First-principles data

r²SCAN gives B2ClK3O10Si3 (space group P2_12_12) a V/N of 14 Å^3/atom.
r2SCAN+rVV10 predicts that Hg5SbTe4 (space group R3m) (no spin) has a V/N of 34 Å^3/atom.
RPBE predicts that hcp Ba (space group P6_3/mmc) has a V/N of 58 Å^3/atom. Measurements on Ba (Im-3m) find a volume of 62.50 Å³/atom (5 K, diffraction).
r²SCAN gives TiCl2 (space group Fm-3m) a V/N of 21 Å^3/atom.
r²SCAN predicts that Au4CaIn (space group Cmmm) has a V/N of 21 Å^3/atom.
r²SCAN predicts that Al3O6Sc (space group Cm) has a V/N of 10 Å^3/atom.
r2SCAN+rVV10 predicts that Br5Fr2I (space group P2_1/m) has a V/N of 41 Å^3/atom.
r²SCAN gives BiF5 (space group I4/m) a V/N of 15 Å^3/atom. In the lab, it shows a volume of 15.26 Å³/atom (diffraction).
LDA predicts that zincblende CdS (space group F-43m) has a V/N of 24 Å^3/atom. When it is measured, the volume is 24.81 Å³/atom (diffraction).
PBE gives CNNbV (space group P3m1) a V/N of 10 Å^3/atom.
HSE06 predicts that O6Sr2TaY (space group R-3) has a V/N of 14 Å^3/atom. As measured, O6Sr2TaY (P21/c) has a volume of 14.04 Å³/atom (293 K, diffraction).
r²SCAN predicts that Ga2H3Mg3Ni5 (space group Pmmm) has a V/N of 11 Å^3/atom.
r²SCAN gives LaNbSiH (space group P4/nmm) a V/N of 18 Å^3/atom.
r²SCAN gives fcc Ca (space group Fm-3m) (-3% (001) biaxial strain) a V/N of 42 Å^3/atom. In experiments on unstrained Ca (Fm-3m), the volume is 43.93 Å³/atom (298 K, diffraction).
PBE predicts that KNi2S2 (space group I4/mmm) has a V/N of 18 Å^3/atom. When it is measured, the volume is 18.44 Å³/atom (diffraction).
r2SCAN+U predicts that Co3Li2O8Te (space group C2/m) has a V/N of 10 Å^3/atom.
AM05 predicts that AgPtRuTa (space group F-43m) has a V/N of 15 Å^3/atom.
PBEsol gives Sc3AlN4 (space group I4/mmm) (-0.5% biaxial strain in the (001) plane) a V/N of 10 Å^3/atom.
PET-OMAD-S (machine-learned potential) predicts that griceite (FLi) (at 5 gigapascals) has a V/N of 8 Å^3/atom. In the lab, FLi (Fm-3m) at ambient pressure shows a volume of 8.17 Å³/atom (diffraction).
PBE+rVV10L gives rock-salt CaTe (space group Fm-3m) a V/N of 32 Å^3/atom. As measured, it has a volume of 31.93 Å³/atom (diffraction).
r²SCAN gives TiSiO4 (space group F-43m) (remark: doubtful: the cell's symmetry or starting geometry may have kept it from a lower structure) a V/N of 21 Å^3/atom.
PBE predicts that zincochromite (Cr2O4Zn) has a V/N of 11 Å^3/atom. When Cr2O4Zn (Fd-3m) is measured, the volume is 10.32 Å³/atom (298 K, diffraction).
r²SCAN gives BaCsO6UZr (space group P-42_1m) a V/N of 16 Å^3/atom.
r²SCAN gives AsCa3Ga4 (space group R-3m) a V/N of 23 Å^3/atom.